Mg5Pd5Sb (P3m1); r2SCAN+rVV10; density: 6.92 g/cm³; signed distance to the hull of all other phases (positive above): 2 meV per atom; cohesion energy: 3.78 eV atom⁻¹; DOS(E_F): 0.38 per eV per atom
Pd5SbAs (P4/mmm); DFT (r2SCAN); volume: 16.4 A^3/atom [observed: Pd5SbAs (Fd-3m): volume = 16.53 Å³/atom (diffraction)]
K2NiF4-type Ba₂SnO₄, (001) plane strained biaxially by -1.6%; rev-vdW-DF2; computed smallest direct gap: 3.086 eV
Mn₂Te₃ (C2/m); r2SCAN+rVV10; plasma frequency ω_p: 2.82 eV; rms electron group velocity at E_F: 5.22 ×10⁵ m/s; ρλ: 35.2 ×10⁻¹⁶ Ω m²; ω_p,min: 2.46 eV; largest principal plasma frequency: 3.17 eV; ρλ product along the best axis: 29.4 ×10⁻¹⁶ Ω m²
Pd₃Ag₂S (P4₁32), neutral S antisite on the Pd site (S_Pd), periodic cell with 24 atoms; DFT (PBEsol); electronic density of states near the Fermi level (within about 0.4 eV): 0.324 states/eV per atom
Cs₃NdAc₂Te₆ (C2/m); r2SCAN+rVV10; hole effective mass along the a axis: 0.61 m₀; b-axis hole mass m_h,b: 0.62 m₀; hole effective mass m_h* normal to the (001) plane: 2.7 m₀
SrCu₂As₂ (I4/mmm); DFT (r2SCAN); distance between the nearest copper and arsenic atoms: 2.46 angstrom; distance between the nearest strontium and arsenic atoms: 3.28 angstrom
CsAgPdF₆ (P312); r2SCAN + SOC; VB spin splitting: 3 meV; conduction-band spin splitting Δ_c: 13 meV
ZnAlSbTe (Pmm2), (001) surface; DFT (r2SCAN) (remark: may be polar); surface energy γ: 0.55 J m-2
Ga3BN4 (Cm); Meep, on r2SCAN with the gap of HSE06; flat-lens zone efficiency at λ = 532 nm: 44.2 %
AgSb2 (P21/c); r2SCAN+rVV10; energy above the convex hull: 90 meV per atom; cohesion energy: 2.83 eV atom⁻¹; density: 6.65 g/cm³; formation energy with SOC: 0.092 eV atom⁻¹
La₄GeSi₃ (Cm); DFT (r2SCAN); elastic stiffness C11: 85.8 GPa; elastic stiffness C12: 40.8 GPa; elastic stiffness C13: 40.8 GPa; elastic stiffness C22: 116 GPa; elastic stiffness C23: 52.2 GPa; elastic stiffness C33: 134 GPa
Tl₃MgHg₂F₉ (P3̄m1); DFT (r2SCAN); occupation n_2p per F atom: 5.7; occupied F 2p band centre relative to the VBM: -2.39 eV
MgS (R3m); DFT (r2SCAN); computed minimum vertical gap between the valence and conduction bands: 4.15 eV
KPuBr4 (C2/m); r2SCAN+rVV10; b-axis hole mass m_h,b: 26 m₀
W₂InSi₃ (P4mm); DFT (PBEsol); lowest q = 0 optical phonon frequency ν_opt (minus sign if imaginary): 116.4 cm⁻¹; ρ_ph(300 K) in the ab plane: 22.51 micro-ohm cm; phonon-limited resistivity along the c axis at 300 K: 400.9 micro-ohm cm; λ_e-ph: 0.235; electron mean free path λ (300 K): 7.263 nm